DFT results

hexagonal CrBeDy3S7 in P6_3
functional: r2SCAN meta-GGA
F_vib including zero-point energy at 50 K: 42 meV atom⁻¹
F_vib including zero-point energy at 100 K: 39 meV atom⁻¹
F_vib including zero-point energy at 200 K: 25 meV atom⁻¹
F_vib including zero-point energy at 298 K: 0.0 meV atom⁻¹
F_vib including zero-point energy at 600 K: -116 meV atom⁻¹
F_vib including zero-point energy at 1000 K: -328 meV atom⁻¹

monoclinic Pd4Zr2HfAs4 in Pm, +0.75% uniaxial strain parallel to [001]
functional: r2SCAN meta-GGA
remark: doubtful: the average over energy may be far from the value at the Fermi level itself, and can even change the other way
density of states within about 0.4 eV of the Fermi energy: 0.204 states/eV per atom

trigonal RuIn2Se4 in P-3m1
functional: the learned potential PET-MAD, at its own relaxed structure and not DFT's
volume after relaxation with a machine learning potential: 25.99 Å^3/atom
ML-potential energy of formation for structures optimised with the same potential: -0.526 eV per atom
energy relative to competing phases from a machine-learning potential at its own optimized geometries: 94 meV atom⁻¹

tetragonal Zn4AuCa5 in P4/mmm
functional: r2SCAN meta-GGA
intensity reflection coefficient at 450 nm: 49 %
intensity reflection coefficient at 550 nm: 49 %
intensity reflection coefficient at 633 nm: 55 %
intensity reflection coefficient at 650 nm: 63 %

Ta3W13 in Amm2
functional: SCAN
remark: doubtful: it includes the strain energy of another functional's geometry
E_f: -0.1 eV per atom

tetragonal W2CaSi2C in P4/mmm
functional: r2SCAN meta-GGA
plasma frequency: 3.83 eV
RMS Fermi velocity: 4.57 ×10⁵ m/s
ρλ: 16.6 ×10⁻¹⁶ Ω m²
lowest free-carrier plasma energy: 2.71 eV
plasma frequency along the direction where it is highest: 4.28 eV
figure of merit ρλ along the optimal transport axis: 13.5 ×10⁻¹⁶ Ω m²

tetragonal Ga5NiZr in P4/mmm
functional: r2SCAN meta-GGA
elastic tensor component C11: 193 GPa
elastic tensor component C12: 45.0 GPa
elastic tensor component C13: 86.2 GPa
elastic tensor component C33: 180 GPa
elastic tensor component C44: 32.5 GPa
elastic tensor component C66: 50.4 GPa

tetragonal Ag4Sc in I4/m
functional: r2SCAN meta-GGA
electrical resistivity at 300 K: 10 μΩ·cm

tetragonal SnAgNiPd in I-4m2
functional: SevenNet-0 (machine-learned potential)
remark: doubtful: it relaxed to a cell whose proportions differ from the given one's by over 8%; without LO-TO splitting
highest phonon wavenumber at q = 0 (without LO–TO splitting): 166 1/cm

hexagonal Zn3YN3 in P6_3/mmc
functional: r2SCAN meta-GGA
electron density-of-states effective mass: 0.17 m0
effective density of states at the conduction band edge at 300 K: 1.7e+18 cm^-3
E_CB2 − E_CB1: 0.98 eV
effective mass (holes): 0.87 m0
effective hole mass for density of states calculations: 1.6 m0
300 K effective density of valence-band states N_V: 5.1e+19 cm^-3

Ni2SeS3, V_Se^× center in a sheet, 36 atoms per supercell, pure elements as reference
functional: DFT-LDA
remark: doubtful: it includes the strain energy of another functional's geometry
E_f: 0.8 eV

monoclinic InScK2O4 in P2/m
functional: MACE-MPA-0+D3(BJ) (machine-learned potential)
min. optical phonon freq. at Γ (imag. as negative): 111.0 1/cm

amorphous 53.4SiO2–41.9MgO–4.7Ta2O5 (mol%)
functional: HSE06 hybrid DFT
remark: a learned potential made the glass
calculated band gap E_g including band-tail states: 5.463 eV

Nd2AlO3N in I4mm
functional: r2SCAN meta-GGA
maximum Pockels coefficient r_max: 4.51 pm/V
maximum n³r: 56.5 pm/V
maximum n³r/ε with ε along the applied field: 2.02 pm/V

tetragonal Ga6Ag in P4/mmm
functional: r2SCAN meta-GGA
compression modulus: 65 GPa

rhombohedral Sn3Co2 in R-3c
functional: r2SCAN+SOC
total spin magnetisation (μ₀M_spin): 0.20 T

tetragonal Ru5TiSc4 in P4/mmm
functional: r2SCAN meta-GGA
plasma frequency: 6.32 eV
RMS Fermi velocity: 6.17 ×10⁵ m/s
ρλ: 8.34 ×10⁻¹⁶ Ω m²
lowest free-carrier plasma energy: 5.65 eV
plasma frequency along the direction where it is highest: 6.62 eV
figure of merit ρλ along the optimal transport axis: 7.73 ×10⁻¹⁶ Ω m²

RbCu(BF4)2 in R-3
functional: r2SCAN shifted to the HSE06 gap
zero-frequency electronic refractive index: 1.38
optical permittivity ε_opt: 1.92
RI at 589 nm: 1.39
long-wavelength birefringence: 0.002
birefringence at a wavelength of 589 nm: 0.002
V-number: 110

orthorhombic ZnHg2Cd2Se5 in Imm2
functional: r2SCAN meta-GGA
min. optical phonon freq. at Γ (imag. as negative): 14.57 1/cm
average lattice thermal conductivity at 300 K: 0.803 W/(m·K)
mean κ_lat of the monoisotopic crystal at T = 300 K: 0.809 W/(m·K)

orthorhombic Ag3AsS4 in Pmn2_1
functional: HSE06 hybrid DFT
cell volume per atom: 23 Å^3/atom
measured: volume 22.33 Å³/atom (diffraction)

CaHfS3 in Pnma, holes
functional: HSE06+SOC
Seebeck coefficient S at T = 600 K and doping concentration 1e+18 cm⁻³: 544 μV K⁻¹
Seebeck coefficient S at T = 600 K and doping concentration 1e+19 cm⁻³: 350 μV K⁻¹
Seebeck coefficient S at T = 600 K and doping concentration 1e+20 cm⁻³: 185 μV K⁻¹
Seebeck coefficient S at T = 600 K and doping concentration 1e+21 cm⁻³: 91 μV K⁻¹

a-Sb28Se62Te10
functional: r2SCAN+rVV10
remark: a learned potential made the glass
vibrational specific heat (harmonic, T = 500 K): 0.257 J/g·K
vibrational specific heat (harmonic, T = 600 K): 0.258 J/g·K

tetragonal Sn2InAuBa in I4mm
functional: r2SCAN meta-GGA
small-sphere absorption in water over the 400–700 nm range: 16 μm²/μm³
small-sphere absorption in water over the 700–1350 nm range: 4.7 μm²/μm³

hexagonal Ni7B3 in P6_3mc, H_i center
functional: r2SCAN meta-GGA
H binding energy (one added atom): -0.13 eV
relaxation volume Ω_rel of an interstitial hydrogen atom: 3.0 Å^3
H-induced change in net cell magnetic moment (one atom added): 0.00 μB

tetragonal MoPa2O6 in I4/mmm
functional: r2SCAN meta-GGA
E_f: -3.2 eV per atom

Ba2Rh4SnSb3 in P-4m2
functional: r2SCAN meta-GGA
Ba-5d N(E_F) per eV per Ba atom: 0.49
Rh-4d N(E_F) per eV per Rh atom: 0.67
Sn-5s N(E_F) per eV per Sn atom: 0.038
Sn-5p N(E_F) per eV per Sn atom: 0.50
Sb-5s N(E_F) per eV per Sb atom: 0.039
Sb-5p N(E_F) per eV per Sb atom: 0.44

tetragonal Sr2SeF2 in I4/mmm
functional: HSE06 hybrid DFT
remark: doubtful
effective mass of electrons: 0.55 m0

C4H12N2O6V2 in P21/c
functional: r2SCAN+U+rVV10
average volume of nitrogen atoms by Bader partitioning: 10.7 Å^3
average volume of hydrogen atoms by Bader partitioning: 4.3 Å^3
average volume of vanadium atoms by Bader partitioning: 7.8 Å^3
average volume of carbon atoms by Bader partitioning: 7.8 Å^3
average volume of oxygen atoms by Bader partitioning: 17.7 Å^3

ZB InP, S_P-Sn_In complex
functional: r2SCAN meta-GGA
(0/2+) thermodynamic transition level above the valence band edge: 0.85 eV

monoclinic VAgAsO6 in C2/c, temperature: 600 K
functional: r2SCAN meta-GGA
median heat-carrier MFP: 14 nm
median v_g (heat carriers): 2.8 km/s
median τ_ph (heat carriers): 4.9 ps

Co6Al in R-3, at 6 GPa
functional: r2SCAN meta-GGA
cell length a: 10.41 angstrom
length of lattice vector c: 2.451 angstrom
ρ_calc: 8.248 g/cc
nearest-neighbor distance averaged over all atoms: 2.398 angstrom
shortest Co nearest-neighbour distance: 2.391 angstrom
maximum first-shell bond length around cobalt: 2.860 angstrom

rhombohedral Mg3CaBr8 in R-3m
functional: r2SCAN+rVV10 shifted to the HSE06 gap
zero-frequency electronic refractive index: 1.83
optical permittivity ε_opt: 3.33
RI at 589 nm: 1.86
long-wavelength birefringence: 0.027
birefringence at a wavelength of 589 nm: 0.030
V-number: 36